Simulation summary

Na₈Ir(HF₂)F₁₀ in C2/m | r²SCAN | V/N: 12.9 Å3/atom
CsBF₄ in I-42m | r2SCAN+rVV10 | V/N: 20.0 Å3/atom [measured: CsBF4 (Pnma): volume 18.14 Å³/atom (diffraction)]
Zr2Ir in I4/mcm | r²SCAN | V/N: 20.4 Å3/atom
HgCN₂ in P2₁/c | r2SCAN+D4 | V/N: 15.3 Å3/atom [measured: volume 15.25 Å³/atom (diffraction)]
MnCo3Si4 in R3 | PET-OMat-S (machine-learned potential) | V/N: 11.0 Å3/atom
calcium gold indium arsenide (Ca₃Au₃InAs₂) in P-62m | r²SCAN | V/N: 21.8 Å3/atom
wurtzite ZnO in P6₃mc, (0001)-plane biaxial strain: +3.6% | GGA-PBEsol | V/N: 12.2 Å3/atom [measured: unstrained ZnO (P63mc): volume 11.80 Å³/atom (diffraction)]
LaRh3Ga2 in P6/mmm | r²SCAN | V/N: 17.5 Å3/atom
hawleyite (CdS), (111)-plane biaxial strain: +1% | Stillinger-Weber (force field) | V/N: 25.2 Å3/atom [measured: unstrained CdS (F-43m): volume 24.81 Å³/atom (diffraction)]
Sr₃Ag₂Ge₂Te in P6₃/mmc | r²SCAN | V/N: 27.7 Å3/atom
sodium copper iron sulfide (NaCuFe₂S₄) in Cm | r2SCAN+rVV10 | V/N: 21.3 Å3/atom
hcp Cd in P6₃/mmc, pressure: 4 GPa | SevenNet-0 (machine-learned potential) (remark: doubtful: the cell's symmetry or starting geometry may have kept it from a lower structure) | V/N: 21.0 Å3/atom [measured: Cd (P63/mmc) at ambient pressure: volume 21.59 Å³/atom (diffraction)]
Lu₃Ni₃Pb₂ intermetallic in Cmcm | r2SCAN+rVV10 | V/N: 19.9 Å3/atom
strontium tungsten oxide (Sr₃WO₆) in R-3 | r²SCAN | V/N: 14.9 Å3/atom
ZnTe in F-43m | r2SCAN+rVV10 | V/N: 28.1 Å3/atom [measured: volume 28.22 Å³/atom (diffraction)]
beta-Sn, pressure: 3 GPa | r²SCAN | V/N: 26.3 Å3/atom [measured: Sn (I41/amd) at ambient pressure: volume 27.05 Å³/atom (diffraction)]
yttrium iron aluminum antimonide (Y₂Fe₂AlSb) in Amm2 | GGA-PBEsol | V/N: 19.3 Å3/atom
barium gadolinium nickel oxide (BaGd₂NiO₅) in Immm | r2SCAN+U | V/N: 14.1 Å3/atom [measured: volume 14.07 Å³/atom (diffraction)]
Ba₂H₃Br in P-3m1 | r²SCAN | V/N: 21.9 Å3/atom [measured: volume 21.56 Å³/atom (diffraction)]
NbSbS₂ in R-3m | LDA | V/N: 20.0 Å3/atom
CaLaSn intermetallic in P6₃/mmc, spin-unpolarized | r²SCAN | V/N: 31.5 Å3/atom
silver nickel bromide (Ag₂NiBr₆) in R-3 | r2SCAN+rVV10 | V/N: 25.5 Å3/atom
CuAu-ordered In₀.₅Ga₀.₅P in P-4m2, (001)-plane biaxial strain: +1% | GFN1-xTB (tight binding) | V/N: 24.3 Å3/atom
cubic CsCaBr₃ | MACE-MPA-0 (machine-learned potential) | V/N: 38.5 Å3/atom
Li2BaCaH6 in P4/mmm | r2SCAN+rVV10 | V/N: 11.0 Å3/atom
ordered CuTe₀.₇₅Se₀.₂₅ in Pmm2 | r2SCAN+rVV10 | V/N: 21.6 Å3/atom
cobalt chromium vanadium sulfide (CoCr₄VS₈) in P2/m | r²SCAN | V/N: 16.6 Å3/atom
(SCl2)(POCl3) in P-1 | r2SCAN+D4 | V/N: 25.7 Å3/atom
USc₂Zr₂Pt₅ intermetallic in Cmcm, spin-unpolarized | r²SCAN | V/N: 19.4 Å3/atom
YCdSn intermetallic in P6₃/mmc | r²SCAN | V/N: 25.7 Å3/atom
fcc Ag, pressure: 4.5 GPa | GGA-PBE | V/N: 17.1 Å3/atom [measured: Ag (Fm-3m) at ambient pressure: volume 17.05 Å³/atom (293 K, diffraction)]
1T-CoTe₂ | r²SCAN | V/N: 23.2 Å3/atom [measured: CoTe2 (Pnnm): volume 21.60 Å³/atom (diffraction)]